ZnInGaO4 (zinc indium gallium oxide) in R3m, #160 by AMSET without the carriers' screening of phonons (r2SCAN's bands fitted to HSE06's, with spin-orbit coupling) => mobility of electrons at 900 K by AMSET 24 cm²/(V s), peak power factor with electrons at 900 K by AMSET 2.9 μW/(cm K²), Seebeck coefficient with 10¹⁹ electrons per cm³ at 900 K by AMSET -249 μV/K, peak figure of merit with electrons at 900 K for an assumed lattice 0.21, mobility of electrons at 900 K by AMSET along the second-best axis 24 cm²/(V s), rate at which polar phonons scatter electrons in the pure crystal at 900 K 270.8 per ps
intermetallic Ba2AuZnSn2 in P-6m2, #187 by r2SCAN => plasma frequency 2.98 eV, rms Fermi velocity 4.44 ×10⁵ m/s, resistivity times mean free path 33.0 ×10⁻¹⁶ Ω m², lowest plasma frequency 0.46 eV, highest plasma frequency 3.64 eV, resistivity times mean free path along best axis 22.7 ×10⁻¹⁶ Ω m²
a-Fe-P (18 at.% P, balance Fe) by r2SCAN (remark: a learned potential made the glass) => density 7.166 g/cm³, mean coordination 12.3, mean bond length 2.567 Å, formation energy -0.082 eV/atom
intermetallic Pt4Mn3Fe in I4/mmm, #139 by AM05 (remark: not the ground state) => magnetic moment 1.90 μB/atom
intermetallic Ti2TaFe3 in P4/mmm, #123 by r2SCAN => magnetic moment 0.00 μB/atom
HgAl2S4 (mercury aluminum sulfide) in I-4, #82, n-type conduction by HSE06 with spin–orbit coupling => highest power factor over relaxation time (300 K) 2.2 ×10¹⁰ W/(m K² s), highest power factor over relaxation time (600 K) 6.7 ×10¹⁰ W/(m K² s), highest power factor over relaxation time (900 K) 16 ×10¹⁰ W/(m K² s)
Hf6IrSe2 in P-62m by r2SCAN => mean Bader basin volume (Hf) 16.9 Å³, mean Bader basin volume (Ir) 25.4 Å³, mean Bader basin volume (Se) 23.5 Å³
NiCoV4O12 (nickel cobalt vanadium oxide) in P1, #1 by r2SCAN+U and HSE06 => largest longitudinal e 0.08 C/m², largest longitudinal d 0.9 pC/N, largest shear d 1.7 pC/N, size of hydrostatic d 0.5 pC/N, largest longitudinal g 10.4 mV m/N, largest thickness coupling k2 0.1 %
intermetallic LuIrAl in P-62m, #189, -3.6% biaxial strain in the (0001) plane by PBEsol (remark: doubtful) => energy relative to the unstrained cell 13.45 meV/atom
ordered Cd0.75Zn0.25O in Pmn21, #31, O self-interstitial, in the growth that favours it most by r2SCAN with HSE06 band edges => formation energy with Fermi level at valence band top (charge +1) 1.83 eV, formation energy with Fermi level at valence band top (charge 0) 2.61 eV, formation energy with Fermi level at valence band top (charge -1) 4.08 eV, formation energy with Fermi level at valence band top (charge -2) 5.77 eV
intermetallic Ti2MnAu in P4/mmm, #123 by r2SCAN => log moment slope with log volume 1.28, hydrostatic bulk modulus 116 GPa
Co2B (cobalt boride) in Pnma, #62 by OFR2 => density of states within about 0.4 eV of the Fermi level 0.914 states/eV per atom, spin polarisation near the Fermi level -22.70 %, largest spin moment on one atom 1.051 μB [lab value: Co2B (tetragonal I4/mcm): ordered moment 0.76 μB (for Co, magnetization)]
intermetallic TaW3Mo4 in Pmm2, #25 by r2SCAN => electron-phonon coupling constant λ 0.277, electrons' mean free path at 300 K 8.721 nm
Hf2TiAuC (hafnium titanium gold carbide) in P4/mmm, #123 by r2SCAN => formation energy -0.69 eV/atom
SrAlSbO5 in C2/c, #15 by r2SCAN => electron effective mass 0.44 m_e
K2Li2ThS4 (potassium lithium thorium sulfide) in C2/m, #12, (010)-oriented surface, 6.2 Å film by PBEsol => surface energy 0.75 J/m2
V6GaAl in Pm-3 by HSE06 => calculated band gap 0.00 eV
ordered Sc0.25Al0.75N in Cm, #8, at 300 K by r2SCAN => lattice thermal conductivity (a) 76 W/(m K), lattice thermal conductivity (b) 110 W/(m K), lattice thermal conductivity (c) 73 W/(m K)
La6BiSb2As3 in C2/m, #12 by r2SCAN+rVV10 => field gradient Vzz (Bi) -1.36 ×10²¹ V/m², field gradient's asymmetry (Bi) 0.36, quadrupole coupling size (Bi) 13.9 MHz, highest NQR line (Bi) 2.28 MHz, field gradient Vzz (Sb) 0.11 ×10²¹ V/m², field gradient's asymmetry (Sb) 0.72
Bi3Te4 in R-3m, sheet, 1 layer by HSE06+D3(BJ) => work function 4.32 eV
rutile GeO2, -2% uniaxial strain along [110] by PET-OMat-S (machine-learned potential) => energy relative to the unstrained cell 4.758 meV/atom, uniaxial stress, positive in tension -7.962 GPa
Pb2SnSTe2 in P3m1 by HSE06 => formation energy -0.40 eV/atom
Ca2TiO(PO4)2 in Cc by r2SCAN shifted to the HSE06 gap => refractive index at long wavelengths 1.83, electronic permittivity 3.34, refractive index at 589 nm 1.86, birefringence at long wavelengths 0.083, birefringence at 589 nm 0.094, Abbe number 35
La5PdIn2 in Pbam by r2SCAN => bulk modulus 35 GPa
intermetallic RuGa2 in Fddd, #70, p-type conduction by HSE06 with spin–orbit coupling => Seebeck coefficient at 300 K (doping 1e+18 per cm³) 289 μV/K, Seebeck coefficient at 300 K (doping 1e+19 per cm³) 117 μV/K, Seebeck coefficient at 300 K (doping 1e+20 per cm³) 52 μV/K
L21 Cu2ZnAl in Fm-3m by r2SCAN => states at the Fermi level 0.17 per eV per atom
K2AuP in Cmcm, Au on K's site, in the growth that favours it most by r2SCAN+rVV10 with HSE06 band edges => formation energy with Fermi level in mid gap 0.91 eV
cubic perovskite SrMnO3 by HSE06 => calculated least direct gap 1.93 eV [lab value: SrMnO3 (4H hexagonal perovskite, P63/mmc): band gap 2.5 eV (film, UV-Vis transmission)]
Cu5ZnPt2O8 (copper zinc platinum oxide) in Immm, #71, temperature: 300 by HSE06 (remark: without scattering by spins) => lattice thermal conductivity in its best direction at 300 K by the Boltzmann equation in HSE06 30.22 W/(m K), mean lattice thermal conductivity with one isotope of each element at 300 K by the Boltzmann equation in HSE06 25.30 W/(m K), lattice thermal conductivity along a at 300 K by the Boltzmann equation in HSE06 30.22 W/(m K), lattice thermal conductivity along b at 300 K by the Boltzmann equation in HSE06 26.79 W/(m K), lattice thermal conductivity along c at 300 K by the Boltzmann equation in HSE06 17.24 W/(m K)
Y2Hf4C3N3 in P2/c, #13, 2 + 2 superlattice by HSE06 => calculated band gap 0.00 eV
LaV2O6(IO3) in Pbcm, La on V's site, site 4c at 0.47 0.25 0 by r2SCAN with HSE06 band edges => zero phonon line (electron capture at charge -1) 2.27 eV, relaxation energy (electron capture at charge -1) 0.58 eV, mean phonon energy (electron capture at charge -1) 60 meV, lower bound on the Huang Rhys factor (electron capture at charge -1) 9.7, classical barrier to nonradiative capture (electron capture at charge -1) 1.24 eV, emission peak if radiative (electron capture at charge -1) 1.69 eV
Sr2TiNbO6 (strontium titanium niobium oxide) in P4/mmm, #123 by r2SCAN+U => interband ε2 (0.5 eV) 0.75, interband ε2 (0.75 eV) 0.25, interband ε2 (1 eV) 0.09, interband ε2 (1.25 eV) 0.06, interband ε2 (1.5 eV) 0.08, interband ε2 (2 eV) 0.01